DFT results

- Mn$_{3}$Pt in Pm$\bar{3}$m, +3% (110) biaxial strain, out-of-plane dimension fixed: MVS density of states within about 0.2 eV of the Fermi energy 0.826 states/eV per atom, Fermi velocity averaged over the Fermi surface 3.379 10⁵ m/s, spin polarization P close to the Fermi level -43.56 %, largest on-site spin moment 3.546 μB [lab value: Mn3Pt (Pm-3m): ordered moment 3 μB (for Mn, give or take 0.3, at 77 K, by neutron diffraction, on a powder)]
- CsCl-type CdO, under an applied pressure of 6 GPa: hybrid DFT (HSE06) density of states within about 0.2 eV of the Fermi energy 0.095 states/eV per atom
- CrFe$_{3}$Se$_{4}$ in P$\bar{4}$3m: optB88-vdW density of states within about 0.2 eV of the Fermi energy 1.202 states/eV per atom, spin polarization P close to the Fermi level -50.33 %, largest on-site spin moment 2.548 μB
- InSb in R$\bar{3}$m: DFT-PBEsol density of states within about 0.2 eV of the Fermi energy 0.618 states/eV per atom, Fermi velocity averaged over the Fermi surface 10.09 10⁵ m/s